formula; space group; method; result; measured
InSn2; C2/m, monoclinic; DFT (r2SCAN); "convex hull distance ΔE_hull 158 meV/atom; E_coh per atom 2.82 eV/atom; density of states at the Fermi energy 0.50 per eV per atom; unenhanced Sommerfeld coefficient γ 3.54 mJ/(mol K²); volumetric mass density 7.24 g/cm^3; formation enthalpy with spin-orbit coupling 0.162 eV/atom"; -
LaAuSn; P-6m2, hexagonal; DFT (r2SCAN); "convex hull distance ΔE_hull 50 meV/atom; E_coh per atom 4.44 eV/atom; density of states at the Fermi energy 0.74 per eV per atom; unenhanced Sommerfeld coefficient γ 5.25 mJ/(mol K²); volumetric mass density 9.40 g/cm^3; formation enthalpy with spin-orbit coupling -0.925 eV/atom"; -
YVB4; Pbam, orthorhombic; DFT (r2SCAN); "convex hull distance ΔE_hull 0.0 meV/atom; E_coh per atom 6.36 eV/atom; density of states at the Fermi energy 0.18 per eV per atom; unenhanced Sommerfeld coefficient γ 2.46 mJ/(mol K²); volumetric mass density 5.07 g/cm^3"; -
Pd3S2; C2/c, monoclinic; DFT (r2SCAN); "convex hull distance ΔE_hull 114 meV/atom; E_coh per atom 3.92 eV/atom; density of states at the Fermi energy 0.45 per eV per atom; unenhanced Sommerfeld coefficient γ 5.25 mJ/(mol K²); volumetric mass density 7.62 g/cm^3"; -
Mg5Zn4Sn; P4/mmm, tetragonal; DFT (r2SCAN); "convex hull distance ΔE_hull 116 meV/atom; E_coh per atom 1.83 eV/atom; density of states at the Fermi energy 0.38 per eV per atom; unenhanced Sommerfeld coefficient γ 8.8 mJ/(mol K²); volumetric mass density 4.47 g/cm^3; formation enthalpy with spin-orbit coupling -0.061 eV/atom"; -
FePt2; Cmcm, orthorhombic; DFT (r2SCAN); "convex hull distance ΔE_hull 16 meV/atom; E_coh per atom 5.64 eV/atom; density of states at the Fermi energy 0.65 per eV per atom; unenhanced Sommerfeld coefficient γ 4.56 mJ/(mol K²); volumetric mass density 17.08 g/cm^3; formation enthalpy with spin-orbit coupling -0.277 eV/atom"; -
ScMg6Zn6; Immm, orthorhombic; DFT (r2SCAN); "convex hull distance ΔE_hull 43 meV/atom; E_coh per atom 1.91 eV/atom; density of states at the Fermi energy 0.26 per eV per atom; unenhanced Sommerfeld coefficient γ 7.9 mJ/(mol K²); volumetric mass density 4.18 g/cm^3"; -
Nb4SnC2Se; P-6m2; DFT (r2SCAN); "convex hull distance ΔE_hull 32 meV/atom; E_coh per atom 6.47 eV/atom; density of states at the Fermi energy 0.39 per eV per atom; unenhanced Sommerfeld coefficient γ 7.36 mJ/(mol K²); volumetric mass density 8.01 g/cm^3; formation enthalpy with spin-orbit coupling -0.630 eV/atom"; -
Ta2MnPd9; P4/mmm, tetragonal; DFT (r2SCAN); "convex hull distance ΔE_hull 21 meV/atom; E_coh per atom 5.13 eV/atom; density of states at the Fermi energy 0.21 per eV per atom; unenhanced Sommerfeld coefficient γ 6.0 mJ/(mol K²); volumetric mass density 12.56 g/cm^3; formation enthalpy with spin-orbit coupling -0.463 eV/atom"; -
Cu12Zn5Ga2; C2/m; DFT (r2SCAN); "convex hull distance ΔE_hull 51 meV/atom; E_coh per atom 3.20 eV/atom; density of states at the Fermi energy 0.25 per eV per atom; unenhanced Sommerfeld coefficient γ 11.2 mJ/(mol K²); volumetric mass density 8.55 g/cm^3"; -
LaCu2Zn; Pnma, orthorhombic; DFT (r2SCAN); "convex hull distance ΔE_hull 23 meV/atom; E_coh per atom 3.53 eV/atom; density of states at the Fermi energy 0.48 per eV per atom; unenhanced Sommerfeld coefficient γ 4.52 mJ/(mol K²); volumetric mass density 7.50 g/cm^3"; -
CeNi; Cmcm, orthorhombic; DFT (r2SCAN); "convex hull distance ΔE_hull 123 meV/atom; E_coh per atom 4.58 eV/atom; density of states at the Fermi energy 1.93 per eV per atom; unenhanced Sommerfeld coefficient γ 9.08 mJ/(mol K²); volumetric mass density 8.05 g/cm^3"; Sommerfeld coefficient = 85 mJ/(mol K²) (at a low temperature)
VZn3; P4/mmm; DFT (r2SCAN); "convex hull distance ΔE_hull 0.0 meV/atom; E_coh per atom 2.38 eV/atom; density of states at the Fermi energy 0.40 per eV per atom; unenhanced Sommerfeld coefficient γ 3.76 mJ/(mol K²); volumetric mass density 7.38 g/cm^3"; -
Y2ScPt3Si4; P-4m2, tetragonal; DFT (r2SCAN); "convex hull distance ΔE_hull 89 meV/atom; E_coh per atom 5.90 eV/atom; density of states at the Fermi energy 0.33 per eV per atom; unenhanced Sommerfeld coefficient γ 7.8 mJ/(mol K²); volumetric mass density 8.48 g/cm^3; formation enthalpy with spin-orbit coupling -1.100 eV/atom"; -
Sc4Pd2Cu3; C2/m, monoclinic; DFT (r2SCAN); "convex hull distance ΔE_hull 86 meV/atom; E_coh per atom 4.46 eV/atom; density of states at the Fermi energy 0.55 per eV per atom; unenhanced Sommerfeld coefficient γ 11.70 mJ/(mol K²); volumetric mass density 6.40 g/cm^3"; -
BaCuAl3; I4mm, tetragonal; DFT (r2SCAN); "convex hull distance ΔE_hull 78 meV/atom; E_coh per atom 3.58 eV/atom; density of states at the Fermi energy 0.42 per eV per atom; unenhanced Sommerfeld coefficient γ 4.95 mJ/(mol K²); volumetric mass density 4.26 g/cm^3"; -